First-principles data

compound, space group, case, lab value, theory, result
PbSe, -, 2D form, -, PBE, IP 4.52 eV
CuPt-type AlInP₂, -, "(11-20) face, t_film = 4.0 Å", -, PBE, surface IP 5.75 eV
InS, -, "2D form, two monolayers stacked with a 180° twist, sulfur above indium", -, PBE+D3(BJ), IP 6.11 eV
CdPbSSe, R3m, "(11-20) surface, 4.1 Å film", -, PBEsol, surface IP 5.12 eV
WMoS4, Pmma, "sheet, 1 layer", -, HSE06@PBE, surface IP 5.98 eV
zinc-blende GaP, F-43m, "(110) surface, 11.7 Å film", surface ionisation energy = 5.95 eV ((110) face), HSE06@PBE, surface IP 5.76 eV
Au₂K₂GeSe₄, -, "thin (010)-oriented layer, ~10 Å thick, indexed on the ordered crystal's axes", -, PBE, IP 5.09 eV
Al₂PCl, Pmn2₁, "2D form, 1 ML", -, RPBE+D3, surface IP 6.01 eV
rutile HfO₂, -, "(001) face, t_film = 11.2 Å", -, PBEsol, surface IP 5.48 eV
InGaNSb, R3m, "(11-20) surface, 5.8 Å film", -, r²SCAN, surface IP 4.76 eV
Mg₃ICl₅, P31m, "2D form, 1 ML", -, r²SCAN+rVV10, surface IP 7.52 eV
ZnBa₂N₂, I4/mmm, (110) face, -, r²SCAN+rVV10, surface IP 2.72 eV
GaSe, -, "2D form, two monolayers stacked with a 180° twist, selenium above selenium", -, r²SCAN+D3(BJ), IP 5.87 eV
theta-Al2O3, C2/m, "(001) surface, 11.0 Å film", -, HSE06@PBE, surface IP 7.92 eV
InI, Cmcm, "(001) face, t_film = 4.7 Å", -, r²SCAN, surface IP 5.53 eV